Simulation summary

Mg₂CaNAs (P4/mmm) by DFT-HSE06 => E_f -0.9 eV atom⁻¹
Ir₂CaSiP (I4mm) by PET-OMat-S (machine-learned potential) => E_f -0.9 eV atom⁻¹
AlGa₂Pd₂ (P3̄m1) by DFT-r2SCAN => E_f -0.6 eV atom⁻¹
CdAuY₄ (P4/mmm) by WC (remark: doubtful: it includes the strain energy of another functional's geometry) => E_f -0.4 eV atom⁻¹
ordered WGe₀.₇₅Si₁.₂₅ (Cm) by PET-MAD-S 1.6 (machine-learned potential) => E_f -0.1 eV atom⁻¹
ordered Ta₀.₅Nb₀.₅Ru₃ (P4/mmm) by DFT-r2SCAN => E_f -0.2 eV atom⁻¹
AuHfSc₂ (P4/mmm) by DFT-HSE06 => E_f -0.4 eV atom⁻¹
CrLaAsO₆ (Cc) by r2SCAN+U => E_f -2.4 eV atom⁻¹
Co₃Fe₃Mn₂Hf₄ (P1̄) by DFT-PBEsol => E_f -0.3 eV atom⁻¹
NiGd (Cmcm) by PET-OMat (a learned potential that was trained on PBE), at its own relaxed structure and not DFT's => E_f -0.4 eV atom⁻¹; vs expt.: formation enthalpy -60 kJ/mol (by direct synthesis calorimetry)
La2RuAg (P4/mmm) by DFT-r2SCAN => E_f -0.3 eV atom⁻¹
BiCoLa₃ (Pm) by r2SCAN+rVV10 => E_f -0.5 eV atom⁻¹
Ga₄Fe₂Ti (I4/mmm) by DFT-r2SCAN => E_f -0.1 eV atom⁻¹
PtSrSO₆ (P312) by r2SCAN+D3(BJ)-ATM => E_f -1.5 eV atom⁻¹
Ba6Zn2Al (Immm) by DFT-r2SCAN => E_f -0.1 eV atom⁻¹
chalcopyrite MnGeP₂ by vdW-DF2 => E_f -0.2 eV atom⁻¹
bixbyite In₂O₃ by DFT-r2SCAN => E_f -1.9 eV atom⁻¹; vs expt.: formation enthalpy -221.3 kcal/mol (298 K)
Dy₃NdS₆ (P2₁/m) by DFT-r2SCAN => E_f -2.4 eV atom⁻¹
Zn₃TeS₂ (Imm2) by DFT-HSE06 => E_f -0.8 eV atom⁻¹
PtCa₃P₂ (Pnma) by DFT-r2SCAN => E_f -1.2 eV atom⁻¹
W₂CaBaO₈ (I4̄) by WC => E_f -2.8 eV atom⁻¹
Nb₄Ta₃ (I4/mmm) by MACE-MPA-0 (machine-learned potential) => E_f 0.0 eV atom⁻¹
AlHf₃C₂ (R3̄m) by DFT-r2SCAN => E_f -0.9 eV atom⁻¹
In₂Rh₃Ba₃ (Pnma) by DFT-r2SCAN => E_f -0.4 eV atom⁻¹